First-principles data

Pd7P2Te (I4/mmm, tetragonal)
functional: r2SCAN
bulk modulus: 153 GPa

C14H12Br2HgN2O4 (C2/c, monoclinic)
functional: r2SCAN+rVV10
nearest neighbours (H–C): 1.08 Å
nearest neighbours (C–O): 1.21 Å
nearest neighbours (N–C): 1.33 Å
nearest neighbours (C–C): 1.38 Å
nearest neighbours (N–Hg): 2.43 Å
nearest neighbours (Hg–Br): 2.52 Å

titanium aluminum nitride (Ti2AlN) (P63/mmc, hexagonal)
functional: PBEsol
lowest optical phonon at the zone centre (negative if imaginary): 106.0 cm⁻¹

intermetallic NbWIr6 (P-3m1, trigonal), superlattice period 2 + 2
functional: r2SCAN
energy of formation: -0.53 eV per atom

lutetium copper oxide (LuCu2O4) (C2/c, monoclinic)
functional: r2SCAN and PBEsol+U
highest polar longitudinal frequency: 664 cm-1

Cu2V2Se3S3 (Pm, monoclinic), +0.75% uniaxial strain parallel to [001]
functional: r2SCAN+D3(BJ)
volume: 17.8 Å³ per atom

strontium lanthanum yttrium selenide (SrLa2YSe4) (P2/m, monoclinic)
functional: r2SCAN+rVV10
elastic constant (C44): 60.4 GPa
elastic constant (C55): 60.0 GPa
elastic constant (C66): 41.4 GPa
elastic constant (C15): -26.2 GPa
elastic constant (C25): 27.4 GPa
elastic constant (C35): -0.6 GPa

C14H15NO2 (P21, monoclinic)
functional: r2SCAN+rVV10
energy above hull: 168 meV/atom
cohesive energy: 4.96 eV/atom
density: 1.46 g/cm³

thallium oxide (Tl2O) (P63/mmc, hexagonal)
functional: the RPA on parting layers (on PBEsol's orbitals, with r2SCAN+rVV10's spacing and relaxation)
exfoliation energy by the RPA: 19.9 meV/Å²

K2NiF4 (I4/mmm)
functional: r2SCAN+U
largest spin moment within a sphere: 1.73 μB
experiment: ordered moment 2 μB (K2NiF4 type, for Ni)

β-PtO2 (Pnnm, orthorhombic), mobile electrons
functional: HSE06 + SOC
Seebeck coefficient at 300 K (doping 1e+18 per cm³): -730 μV/K
Seebeck coefficient at 300 K (doping 1e+19 per cm³): -532 μV/K
Seebeck coefficient at 300 K (doping 1e+20 per cm³): -335 μV/K
Seebeck coefficient at 300 K (doping 1e+21 per cm³): -146 μV/K

rubidium osmium hydride (Rb3OsH7) (Fmm2, orthorhombic)
functional: r2SCAN
electron mass (along b): 0.42 m_e
electron mass (along c): 2.0 m_e
electron mass (along a): 2.6 m_e

Sc2Te3 (R-3)
functional: r2SCAN+rVV10 and r2SCAN
hole Frohlich coupling: 0.424
hole polaron binding: 13 meV
hole polaron mass: 0.28 m_e
mean longitudinal polar phonon: 30 meV

Ca3Se2S (P-3m1)
functional: r2SCAN+rVV10 shifted to the HSE06 gap
onset of direct absorption at 1 per μm: 3.95 eV
computed onset above band gap: 0.95 eV
onset of direct absorption at 10 per μm: 4.11 eV
direct absorption at 589 nm: 0.00 per μm
efficiency of an ideal solar cell 0.5 μm thick by direct absorption: 0.0 %

Hf2TaS5Te (P3m1, trigonal), +1.6% equibiaxial strain in (0001), other strain components zero
functional: HSE06+D3(BJ)
density of states within about 0.2 eV of the Fermi level: 0.281 states/eV per atom

intermetallic YScPdCu (F-43m, cubic)
functional: r2SCAN
mean Bader basin volume (Y): 15.2 Å³
mean Bader basin volume (Sc): 12.1 Å³
mean Bader basin volume (Pd): 27.8 Å³
mean Bader basin volume (Cu): 22.3 Å³

zinc cadmium selenide (Zn2CdSe3) (Cmc21, orthorhombic), in the unit cell of Zn2CdS3
functional: r2SCAN
mean electron mass: 0.14 electron masses

indium aluminum nitride (In2AlN3) (P-3m1, trigonal), -1.6% (0001) biaxial strain
functional: LDA
computed band gap: 1.24 eV

magnesium manganese hydride (MgMnH6) (P312, trigonal)
functional: PBEsol
remark: not the ground state
energy of formation: 0.17 eV per atom

MgPb2SnTeS3 (Pm, monoclinic)
functional: r2SCAN
volume: 26.8 Å³ per atom

FrCuPaS3 (Cmcm)
functional: r2SCAN+rVV10
electron density of states mass: 12 m_e
effective density of conduction states at 300 K: 1e+21 per cm³
distance to the next conduction band of its spin: 0.00 eV
hole mass: 37 m_e
hole density of states mass: 22 m_e
effective density of valence states at 300 K: 2.5e+21 per cm³

ordered Cd0.8Zn0.2F2 (R-3m, rhombohedral)
functional: r2SCAN shifted to the HSE06 gap
onset of direct absorption at 1 per μm: 5.86 eV
computed onset above band gap: 0.89 eV
onset of direct absorption at 10 per μm: 6.68 eV
direct absorption at 589 nm: 0.00 per μm
efficiency of an ideal solar cell 0.5 μm thick by direct absorption: 0.0 %

intermetallic Y4Rh7Sn6 (Im-3m, cubic)
functional: r2SCAN
highest phonon energy: 29 meV

magnesium tin oxide (Mg2SnO4) (Pbam, orthorhombic), at a temperature of 600 K
functional: r2SCAN
median free path (heat carriers): 9.7 nm
median speed (heat carriers): 4.0 km/s
median lifetime (heat carriers): 2.4 ps

cesium tantalum vanadium telluride (Cs6TaVTe8) (Pmn21, orthorhombic)
functional: r2SCAN+rVV10
bulk modulus: 14 GPa

scandium zirconium nitride (ScZr3N5) (Cm, monoclinic)
functional: r2SCAN
computed least direct gap: 2.05 eV

iron silicide (FeSi2) (P4/mmm, tetragonal)
functional: LDA
lowest optical phonon at the zone centre (negative if imaginary): 232.6 cm⁻¹

titanium tantalum carbide (TiTaC2) (R-3m, rhombohedral)
functional: PBEsol + SOC
resistivity at 300 K (a): 14 μΩ cm
resistivity at 300 K (c): 14 μΩ cm

MgSiP2 (Cm, monoclinic)
functional: r2SCAN
volume: 21.0 Å³ per atom
experiment: MgSiP2 (I-42d): volume 20.65 Å³/atom (diffraction)

(102) tetragonal perovskite NaTaO3 surface
functional: r2SCAN
surface ionization energy: 6.70 eV

bismuth manganese aluminum oxide (BiMnAlO5) (Pbam, orthorhombic)
functional: r2SCAN+U
density: 6.92 g/cm³
energy above competing phases: 15 meV/atom

Pm-3m RbGeI3(100) on Fd-3m Si(100)
functional: r2SCAN+rVV10 with HSE06 band edges
valence offset (film less substrate): 1.00 eV
conduction offset (film less substrate): 0.245 eV